Simulation summary

Within r²SCAN+rVV10, double perovskite Ba2ScNbO6 is found to have a cell volume per atom of 14 A^3/atom. Within r²SCAN0, bridgmanite (MgSiO3) is found to have a cell volume per atom of 8 A^3/atom. Measurements on it find a volume of 8.14 Å³/atom (298 K, diffraction). Within PET-OMAD-S (machine-learned potential), rhombohedral ordered In0.5Al0.5N (space group No. 166) is found to have a cell volume per atom of 10 A^3/atom. V5IrSi2 (space group C2) was studied in r²SCAN, where its cell volume per atom equals 13 A^3/atom. Within r²SCAN, monoclinic Ca2Rh2Bi (space group No. 15) is found to have a cell volume per atom of 23 A^3/atom. Ca3MgSn2 (space group I-42d) was studied in r²SCAN, where its cell volume per atom equals 33 A^3/atom. rhombohedral Mg2Pt3O8 (space group No. 166) was studied in r²SCAN, where its cell volume per atom equals 12 A^3/atom. Within GGA-PBEsol, fluorite CdF2 (space group No. 225) ((001) biaxial strain, ε = +0.8%) is found to have a cell volume per atom of 13 A^3/atom. In experiments on unstrained CdF2 (Fm-3m), the volume is 13.03 Å³/atom (diffraction). monoclinic CuHgAlBr6 (space group No. 5) was studied in r²SCAN+D4, where its cell volume per atom equals 31 A^3/atom. Within LAK, zinc-blende GaAs (space group F-43m) is found to have a cell volume per atom of 24 A^3/atom. Measurements on it find a volume of 22.59 Å³/atom (diffraction). Within rev-vdW-DF2, rhombohedral Bi2Se3 is found to have a cell volume per atom of 29 A^3/atom. When Bi2Se3 (R-3m) is measured, the volume is 28.38 Å³/atom (diffraction). orthorhombic BaFe3O6 (space group No. 63) was studied in r²SCAN+rVV10, where its cell volume per atom equals 14 A^3/atom. orthorhombic KAcNb2O7 (space group No. 36) was studied in r²SCAN, where its cell volume per atom equals 14 A^3/atom. tetragonal CsSbClF3 (space group No. 121) was studied in r²SCAN+rVV10, where its cell volume per atom equals 23 A^3/atom. Measurements on it find a volume of 23.90 Å³/atom (diffraction). monoclinic Cd3(AsO4)2 (space group No. 12) was studied in r²SCAN, where its cell volume per atom equals 14 A^3/atom. In the lab, Cd3(AsO4)2 (P21/c) shows a volume of 13.91 Å³/atom (diffraction). Within r²SCAN, orthorhombic KCaF3 (space group No. 63) is found to have a cell volume per atom of 16 A^3/atom. Within PET-OMAD-S (machine-learned potential), trigonal Pb2MgS3 (space group No. 164) is found to have a cell volume per atom of 23 A^3/atom. Within r²SCAN+D4, monoclinic Ti(SCN)2Cl2 (space group No. 13) is found to have a cell volume per atom of 23 A^3/atom. orthorhombic Al2BAs3 (space group No. 36) was studied in HSEsol, where its cell volume per atom equals 19 A^3/atom. hexagonal WP (space group No. 187) was studied in GGA-PBEsol, where its cell volume per atom equals 14 A^3/atom. Experimentally, WP (Pnma) has a volume of 14.39 Å³/atom (diffraction). Within GGA-PBE, tetragonal LiTa2Os5B2 (space group No. 127) is found to have a cell volume per atom of 13 A^3/atom. Within GGA-PBE, orthorhombic LaTiO2N (space group No. 62) is found to have a cell volume per atom of 12 A^3/atom. rhombohedral TiBe2Si (space group No. 166) was studied in r²SCAN, where its cell volume per atom equals 11 A^3/atom. Within GGA-PBEsol, hexagonal YRu3Si2 (space group No. 191) is found to have a cell volume per atom of 16 A^3/atom.